We ran r2SCAN meta-GGA on the Mg-Hf-Al compound MgHf<sub>2</sub>Al<sub>3</sub> (#194) and found that its avg. Bader charge (Mg) is 1.52 e, its avg. Bader charge (Hf) is 0.71 e and its avg. Bader charge (Al) is -0.98 e.

When ZnAl<sub>2</sub>Se<sub>4</sub> (zinc aluminum selenide) (#111) (+0.75% uniaxial strain along [110]) is calculated with SevenNet-l3i5 (machine-learned potential), the cell volume per atom is 25 Å3/atom. In the lab, unstrained ZnAl2Se4 (I-4) shows a volume of 23.58 Å³/atom (diffraction).

We ran HSE06 hybrid DFT on the lithium lanthanum tungsten oxide LiLa<sub>2</sub>WO<sub>6</sub> (#14) and found that its theoretical VBM–CBM gap is 1.6 eV.

When Cu2GeS3 (Imm2) (+2.4% uniaxial strain along [001]) is calculated with HSE06 hybrid DFT, the theoretical VBM–CBM gap is 0.8 eV. When unstrained Cu2GeS3 (Cc) is measured, the band gap is 1.59 eV (exciton photoluminescence).